Reported measurements

formula, source, unit cell volume [Å³]
"C3H5O3N (P21/c, 48 atoms per cell, 105 K, diffraction)", experimental, 433.7
"FeO (face-centred cubic, Fm-3m, Z = 4)", experimental, 81.3
"Rb2CuBr2Cl2 (Cmce, Z = 4, diffraction)", experimental, 854.5
"SrCu9Sn4 (I4/mcm, 56 atoms per cell, X-ray diffraction)", experimental, 934.9
"NiO (Fm-3m, Z = 4, diffraction)", experimental, 72.61
"BaCu2SiS4 (P3221, Z = 3)", experimental, 501.9
"K2U3MnO11 (R-3c, hexagonal axes, 102 atoms per cell, 296 K, diffraction)", experimental, 1487
"FeGa2O4 (spinel, Fd-3m, Z = 8)", experimental, 588.5
"H16C4SeN10O6 (P-1, 74 atoms per cell, 120 K, diffraction)", experimental, 682.7
"Mn2V2O7 (C2/m, Z = 2, diffraction)", experimental, 282.8
"ZrSiO4 (zircon, I41/amd, Z = 4, single crystal, high (undamaged) zircon)", experimental, 260.5
"Mn3Sb (Pm-3m, Z = 1, diffraction)", experimental, 64.08
"FeAs2 (Pnnm, 6 atoms per cell, diffraction)", experimental, 91.13
"Sr (fcc, Fm-3m, 4 atoms per cell)", experimental, 224.8
"K3Sb (cubic, BiF3 type, Fm-3m, Z = 4)", experimental, 612.6
"Rb3TiF7 (P4/mbm, Z = 2, diffraction)", experimental, 402.2